Calculated properties

formula & space group & method & result & experiment \\
\hline
ZrNb2Fe9 & R-3m & r2SCAN meta-GGA & shear elastic modulus 93 GPa; Young's modulus of elasticity 234 GPa & - \\
LiRhGa2 & Fm-3m, #225 & r2SCAN meta-GGA & shear elastic modulus 41.1 GPa; Young's modulus of elasticity 111 GPa; transverse contraction ratio 0.35; crystallographic density Dx 7.64 g cm⁻³; K 126 GPa; universal elastic anisotropy (AU) 7.4 & - \\
AlTi4Se4S4 & F-43m, #216 & r2SCAN meta-GGA & shear elastic modulus 32 GPa; Young's modulus of elasticity 81 GPa & - \\
CaAg6O8 & Fm-3m, #225 & r2SCAN meta-GGA & shear elastic modulus 23.3 GPa; Young's modulus of elasticity 65.2 GPa; transverse contraction ratio 0.40; crystallographic density Dx 5.56 g cm⁻³; K 110 GPa; universal elastic anisotropy (AU) 0.09 & - \\
Ca2SnTe3 & Immm, #71 & r2SCAN+rVV10 & shear elastic modulus 26.1 GPa; Young's modulus of elasticity 65.1 GPa; transverse contraction ratio 0.25; crystallographic density Dx 5.00 g cm⁻³; K 43.2 GPa; universal elastic anisotropy (AU) 1.4 & - \\
C16H12BrNO & P-1, #2 & r2SCAN+rVV10 & shear elastic modulus 4.5 GPa; Young's modulus of elasticity 12.1 GPa; transverse contraction ratio 0.34; crystallographic density Dx 1.69 g cm⁻³; K 11.5 GPa; universal elastic anisotropy (AU) 9.9 & - \\
LaPd4Zn & Cmmm & r2SCAN meta-GGA & shear elastic modulus 44.4 GPa; Young's modulus of elasticity 120 GPa; transverse contraction ratio 0.35; crystallographic density Dx 9.65 g cm⁻³; K 130 GPa; universal elastic anisotropy (AU) 0.57 & - \\
willemite-type Zn2GeO4 & - & r2SCAN meta-GGA & shear elastic modulus 29.9 GPa; Young's modulus of elasticity 83.0 GPa; transverse contraction ratio 0.39; crystallographic density Dx 4.78 g cm⁻³; K 122 GPa; universal elastic anisotropy (AU) 0.72 & density 4.82 g/cm³ (hexagonal), bulk modulus 117.8 GPa (powder, 295 K, synchrotron X-ray diffraction in a diamond anvil cell) \\
Sr2ScGaO5 & Ima2 & r2SCAN meta-GGA & shear elastic modulus 63 GPa; Young's modulus of elasticity 162 GPa & - \\
AsPO5 & C2/c, #15 & r2SCAN meta-GGA & shear elastic modulus 80.0 GPa; Young's modulus of elasticity 200 GPa; transverse contraction ratio 0.25; crystallographic density Dx 4.15 g cm⁻³; K 130 GPa; universal elastic anisotropy (AU) 1.3 & - \\
Ca7CuPt24O48 & Cmmm & r2SCAN meta-GGA & shear elastic modulus 71 GPa; Young's modulus of elasticity 191 GPa & - \\
V12PtGa3 & Pmmm, #47 & r2SCAN meta-GGA & shear elastic modulus 76.2 GPa; Young's modulus of elasticity 198 GPa; transverse contraction ratio 0.30; crystallographic density Dx 7.72 g cm⁻³; K 164 GPa; universal elastic anisotropy (AU) 0.31 & - \\
CaY3Ag4 & P4/mmm & r2SCAN meta-GGA & shear elastic modulus 26.3 GPa; Young's modulus of elasticity 68.9 GPa; transverse contraction ratio 0.31; crystallographic density Dx 6.35 g cm⁻³; K 60.9 GPa; universal elastic anisotropy (AU) 0.08 & - \\
HfCo6Si4 & P-6m2, #187 & r2SCAN meta-GGA & shear elastic modulus 119 GPa; Young's modulus of elasticity 301 GPa; transverse contraction ratio 0.27; crystallographic density Dx 8.36 g cm⁻³; K 217 GPa; universal elastic anisotropy (AU) 0.08 & - \\
Ta4Fe5Sb4 & P-43m, #215 & r2SCAN meta-GGA & shear elastic modulus 88 GPa; Young's modulus of elasticity 228 GPa & - \\
ZnV2O6 & C2/c & r2SCAN+U & shear elastic modulus 8 GPa; Young's modulus of elasticity 18 GPa & - \\